Calculations on stannite-type Cu2S4SnZn with r²SCANh yield an atomic volume of 20 Å³ per atom. In experiments on Cu2S4SnZn (I-4), the volume is 20.02 Å³/atom (293 K, diffraction). Calculations on Ba2PdSi [Amm2, no. 38] with r2SCAN yield a N_5d(E_F) of Ba in states/(eV·Ba atom) of 0.48, a N_4d(E_F) of Pd in states/(eV·Pd atom) of 0.18 and a N_3p(E_F) of Si in states/(eV·Si atom) of 0.44. With r2SCAN, we obtain for Ga6SrZn2 [P4/mmm, no. 123] an interband contribution to ε_2 at 3 eV of 15 and an interband contribution to ε_2 at 5 eV of 3.3. With r2SCAN, we obtain for CoMn3W2 [R-3m, no. 166] a bulk modulus B of 203 GPa. Calculations on AsBa2O6Sc [Fm-3m, no. 225] with r2SCAN yield a mean Bader effective charge Q_B of Ba of 1.57 e, a mean Bader effective charge Q_B of Sc of 2.09 e, a mean Bader effective charge Q_B of As of 2.80 e and a mean Bader effective charge Q_B of O of -1.34 e. Calculations on bowieite (Rh2S3) with r2SCAN yield a Froehlich coupling parameter of the electron polaron of 0.084, an e⁻ polaron binding energy of 2.5 meV, a dimensionless Fröhlich hole–phonon coupling constant of 0.063, an E_b (hole polaron) of 1.8 meV and a polaron-renormalized hole effective mass of 0.68 m₀. With r²SCAN with HSE06 band edges, we obtain for v_Cd in Ag2CdS2Se2Si [C2, no. 5] (growth conditions most conducive to defect formation) a defect formation energy at the valence band maximum (q = +2) of 1.67 eV, a defect formation energy at the valence band maximum (q = +1) of 1.61 eV, a defect formation energy at the valence band maximum (q = 0) of 1.49 eV, a defect formation energy at the valence band maximum (q = -1) of 2.13 eV and a defect formation energy at the valence band maximum (q = -2) of 2.53 eV. Calculations on AuAlTe2 [Pccm] with r²SCAN + spin-orbit coupling yield a σ/τ (undoped, 600 K) of 9e-05 ×10¹⁸ per Ω m s and a σ/τ (undoped, 900 K) of 0.0054 ×10¹⁸ per Ω m s. With r2SCAN, we obtain for MoRh2Ta [P4/mmm, no. 123] an atomic volume of 15 Å³ per atom. With r2SCAN, we obtain for Ba2MgRh2 [Immm] a minimum magnesium–rhodium bond distance d_min of 2.66 angstrom and a minimum barium–rhodium bond distance d_min of 3.22 angstrom. Calculations on Mg8PdPt2 [Immm, no. 71] with r2SCAN yield a theoretical fundamental gap including spin–orbit effects of 0.00 eV. Calculations on LaO6Sr2U [P2_1/c, no. 14] with r²SCAN+U yield a size of the spin moment per uranium atom with spin-orbit interaction included of 0.84 μB and a net spin moment μ_S from a spin-orbit calculation of 0.95 μB per formula unit. Calculations on Ba3NiO9Ru2 [P-3m1, no. 164] with r²SCAN+U shifted to the HSE06 gap yield a theoretical blueshift of the absorption onset from the bandgap of 0.18 eV, an absorption threshold for vertical transitions at α = 10 μm⁻¹ of 2.76 eV, a direct optical absorption coefficient α at λ = 589 nm of 0.00 per μm and an ideal solar cell efficiency for a 0.5 μm thick absorber with direct absorption only of 9.2 %. With r2SCAN, we obtain for LaNi2PSn [P4/nmm, no. 129] a modulus of elasticity in tension of 96.1 GPa, a Poisson ratio of 0.35, a density of 7.45 g/cm^3, a bulk modulus of elasticity of 110 GPa, a Pugh's ratio B/G of 3.09 and a longitudinal speed of sound of 4.59 km/s. Calculations on CrClBr2 [C2/m] with HLE17 yield a net spin moment of 0.8 μB per atom. With HISS, we obtain for Ag2AuNi5 [Fmm2, no. 42] a theoretical VBM–CBM gap of 0.0 eV. Calculations on Fe2GeZr [Fm-3m, no. 225] with r2SCAN yield a real relative permittivity (n² − k²) at 633 nm of 6.5 and a dielectric loss factor ε″ at 633 nm wavelength of 16. With r2SCAN, we obtain for InSn2 [I4/mmm, no. 139] a 5p orbital population per Sn atom (occupied states) of 2.2 and a band center ε_5p − E_F of occupied Sn states of -3.28 eV. With r²SCAN+U, we obtain for perovskite CoO3Tm a bulk modulus B of 231 GPa. Calculations on Ca_Y in beta-F3Y with HSE06 (remark: further charges may be stable) yield a (0/-) charge transition level above the VBM of 1.03 eV and a (0/-) charge transition level below the CBM of 9.21 eV. Calculations on CrHfTa [Imma, no. 74] with r2SCAN yield a mean-field transition temperature T_MF of 1040 K, a Weiss constant θ of -750 K, a magnon band width of 438 meV and a max. magnon speed of 150 km/s. Calculations on NiPt [Cmmm, no. 65] with r²SCAN + spin-orbit coupling yield a total spin magnetisation (μ₀M_spin) of 0.52 T. In the lab, NiPt (disordered, Fm-3m) shows a saturation moment per atom of 0.25 μB (disordered, vibrating sample magnetometer). With r²SCAN with HSE06's shift, we obtain for amorphous Ge17S67Se16 (remark: a learned potential made the glass) an index of refraction at 1550 nm of 2.118. Calculations on ORb4Se [Fddd, no. 70] with r²SCAN+rVV10 yield a 4p orbital population per Rb atom (occupied states) of 6.0, a Rb 4p-band center vs. VBM (occupied states) of -11.24 eV, a 2p orbital population per O atom (occupied states) of 5.4, an O 2p-band center vs. VBM (occupied states) of -0.16 eV, a 4p orbital population per Se atom (occupied states) of 5.4 and a Se 4p-band center vs. VBM (occupied states) of -0.97 eV.